Calculated properties

Formula; Space group; System; Method; Result; experiment
tetragonal LaVO4; I4_1/amd; +1.5% (001) biaxial strain; HSE06; "lattice constant a 7.572 angstrom; lattice constant c 6.470 angstrom; density 4.545 g/cm3; average nearest-neighbor distance 1.842 angstrom; minimum distance from La to its nearest neighbors 2.525 angstrom; longest La–neighbour distance in the first coordination sphere 2.525 angstrom"; unstrained LaVO4 (I41/amd): a = 7.458, c = 6.542 Å (X-ray diffraction)
Co4NiCu; R3; -; r2SCAN; "density of states N(E) averaged over approximately EF ± 0.4 eV 0.819 states/eV per atom; spin polarization P close to the Fermi level -69.51 %; highest spin magnetic moment among all atomic sites 1.943 μ_B"; -
MgNi3Sn2; P6/mmm; -; r2SCAN; "bare conduction-electron plasma energy Ep 4.62 eV; minimum principal-axis bare plasma energy ħω_p,min 3.51 eV; first (lowest) plasmon energy 15.22 eV; plasmonic figure of merit −ε′/ε″ at 633 nm 0.28; total solar absorptance of an opaque surface 43 %; VLT (10 nm film) 36 %"; -
Fm-3m Cu(110)/Pnma GdScO3(100) junction; -; -; r2SCAN+rVV10; "shortest interfacial contact distance 1.93 angstrom; interface dipole 0.96 eV"; -
Ce2GeNbN5; Cmc2_1; -; r2SCAN; "germanium 4p occupation number per atom 1.1; occupied Ge 4p band center relative to the Fermi level -5.83 eV; niobium 4d occupation number per atom 3.0; occupied Nb 4d band center relative to the Fermi level -4.56 eV; nitrogen 2p occupation number per atom 4.0; occupied N 2p band center relative to the Fermi level -4.05 eV"; -
C12H10CuN12; P-1; -; r2SCAN+rVV10 shifted to the HSE06 gap; "refractive index in the long-wavelength limit 1.76; electronic dielectric constant 3.10; n at 589 nm 1.79; Δn (long-wavelength limit) 0.308; birefringence at 589 nm 0.331; Vd 33"; -
CaTi2Ir3; P4/mmm; -; r2SCAN; DOS at EF 0.49 per eV per atom; -
IrSiS; P2_1/c; -; HSE06; "computed smallest valence-to-conduction band separation at the same k-point 1.95 eV; computed electronic band gap Eg with SOC included 1.75 eV; computed spin-orbit-corrected direct band-gap energy 1.86 eV"; -